First-principles data

| Compound | Symmetry | System | measured | Method | Remark | Result |
|---|---|---|---|---|---|---|
| Zn4Se3S | No. 160 | - | - | r²SCAN's bands fitted to HSE06's (with spin-orbit coupling) | - | Eg used (HSE06+SOC) 2.40 eV |
| Sc4AuC2Sb | P-6m2 | - | - | r²SCAN | - | real part of the dielectric function at 633 nm 8.4; imaginary permittivity ε″ at 633 nm 15 |
| CuV3O8 | Cm | - | - | r²SCAN | - | C44 34.7 GPa; C55 32.8 GPa; C66 40.9 GPa; C15 10.1 GPa; C25 -5.5 GPa; C35 8.8 GPa |
| Sc2Rh5ZnB2 | P4/mbm | (100) surface, ending in Sc over Rh and, on the other side, ending in B over Rh | - | r²SCAN | - | avg. surface energy γs 2.32 J/m²; mean surface stress (fxx + fyy)/2 (tension positive) 1.3 N/m |
| V2MoO8 | No. 35 | - | - | PBEsol | - | frequency of the lowest Γ-point optical mode (negative values denote imaginary frequencies) -121.1 cm⁻¹ |
| In2TeS4 | I4/m | (101) surface, ending in S over In, S and Te | - | r²SCAN+rVV10 | - | Δz of surface S (positive away from the slab center) 0.22 Å |
| PtP2O6F2 | P-3 | - | - | r²SCAN+rVV10 | - | volume 12 Å³/atom |
| CoAuS2 | No. 194 | n-type carriers | - | r²SCAN + spin-orbit coupling | The undoped crystal's own electrons and holes change the coefficient by 10 μV/K or more up to 10¹⁹ per cm³ at 600 K and up to 10²⁰ at 900 K, and the second set's often at heavier doping and lower temperature too. Those values hang on the gap, and on giving electrons and holes the same relaxation time. r2SCAN usually makes a gap too narrow. HSE06 gives these bands a gap of 1.17 eV | maximum S²σ/τ at 300 K 30 ×10¹⁰ W/(m K² s); maximum S²σ/τ at 600 K 84 ×10¹⁰ W/(m K² s); maximum S²σ/τ at 900 K 120 ×10¹⁰ W/(m K² s) |
| Sc2InAlN4 | No. 10 | - | - | r²SCAN | - | frequency of the lowest Γ-point optical mode (negative values denote imaginary frequencies) 144.2 cm⁻¹; mean κ_lat (T = 300 K) 5.919 W/(m K); mean κ_lat of the monoisotopic crystal at T = 300 K 5.921 W/(m K) |
| Ti2VMo | F-43m | - | - | r²SCAN | - | reflectance at 450 nm 51 %; reflectance at 550 nm 55 %; reflectance at 633 nm 58 %; reflectance at 650 nm 59 % |
| LaY2In3Se6 | No. 15 | - | - | PBEsol | - | volume 28 Å³/atom |
| MnIn17Ga18As35Se | No. 6 | - | - | r²SCAN+rVV10 | - | K0 66 GPa |
| CoMoTeO6 | No. 18 | - | ordered moment 3.444 μB (single crystal, for Co, 5 K, single-crystal neutron diffraction) | HSE06 | - | largest absolute integrated magnetization in any Co atomic sphere 2.63 μ_B |
| Zr4In2N | I41/amd | neutral N vacancy, N-rich | - | r²SCAN | - | ΔEf 4.2 eV |
| Zr3Ta | No. 63 | - | - | r²SCAN | - | real part of the dielectric function at 633 nm -3.7; imaginary permittivity ε″ at 633 nm 18 |
| h-BN | P63/mmc | C on N's site next to a vacancy of B | - | HSE06 | C_N–v_B(-3) may not be converged; C_N–v_B can rearrange into a lower defect; v_B can rearrange into a lower defect | pairing energy (energy released on pairing) for C_N^{-1} + v_B^{-2} -> (C_N-v_B)^{-3} -0.87 eV |